First-principles data

Q: What does DFT (r2SCAN) give for Cu3TiSe4 in P-43m?
A: The formation energy from the elements is -0.64 eV per atom.

Q: What does DD-RSH-CAM with spin-orbit coupling give for cubic MgI<sub>2</sub> (magnesium iodide) in Fd-3m, No. 227?
A: The calculated DD-RSH-CAM direct–fundamental gap difference E<sub>g</sub>,dir − E<sub>g</sub> is 0.00 eV.

Q: What does DFT (r2SCAN) give for Zr2TcIr in Fm-3m?
A: The mass per unit volume is 11.14 g/cm^3, the decomposition energy (negative if stable) is -65 meV per atom, the cohesive energy (E<sub>coh</sub>) is 6.99 eV per atom and the DOS at the Fermi level is 0.22 per eV per atom.

Q: What does DD-r²SCANH give for CaHF in F-43m?
A: The calculated VBM–CBM gap is 8.14 eV.

Q: What does r²SCAN+U give for rhombohedral MgMnAl<sub>2</sub>O<sub>6</sub> in R3, No. 146?
A: The formation energy from the elements is -2.87 eV per atom.

Q: What does DFT (LDA) give for cubic ordered K<sub>0.25</sub>Li<sub>0.75</sub>F in Pm-3m, No. 221?
A: The mean atomic volume is 11.6 Å³/atom.

Task: estimate the DFT (r2SCAN) result for rhombohedral RbAsF<sub>6</sub> (rubidium hexafluoroarsenate) in R-3, No. 148.
Answer: mass per unit volume 3.79 g/cm^3, decomposition energy (negative if stable) -256 meV per atom and cohesive energy (E<sub>coh</sub>) 3.77 eV per atom

Task: estimate the DFT (r2SCAN) result for Li₄MnH₆ in Im3̄m.
Answer: mass per unit volume 1.48 g/cm^3, decomposition energy (negative if stable) 43 meV per atom and cohesive energy (E<sub>coh</sub>) 2.46 eV per atom

Q: What does DFT (LDA) give for a 2D form of triclinic MnReS<sub>4</sub> in P-1, No. 2 (number of layers: 1)?
A: The energy of cleavage is 0.31 J m⁻².

Measurements on ScNiSb (F-43m) find a = 6.07 Å (X-ray diffraction).
Q: What does DFT (PBEsol) give for half-Heusler ScNiSb in F-43m?
A: The lattice parameter a is 6.036 angstrom, the mass per unit volume is 6.809 g/cm^3, the average nearest-neighbor distance ⟨d<sub>NN</sub>⟩ is 2.614 angstrom, the shortest Sb–neighbor distance in the first coordination shell is 2.614 angstrom and the first-shell Sb bond distance (max.) is 2.614 angstrom.

Task: estimate the PET-MAD-S 1.6 (machine-learned potential) result for tetragonal GaCu<sub>2</sub> in I4/mmm, No. 139.
Answer: formation energy from the elements -0.07 eV per atom

Task: estimate the r²SCAN+rVV10 result for tetragonal KMn<sub>4</sub>As<sub>3</sub> in P4/mmm, No. 123.
Answer: splitting between the top two valence bands at the VBM 0.00 eV, minimum interband spacing to the next-higher band over near-edge electron states 0.00 eV and smallest separation ΔE<sub>min</sub> to the next band for near-edge hole states 0.00 eV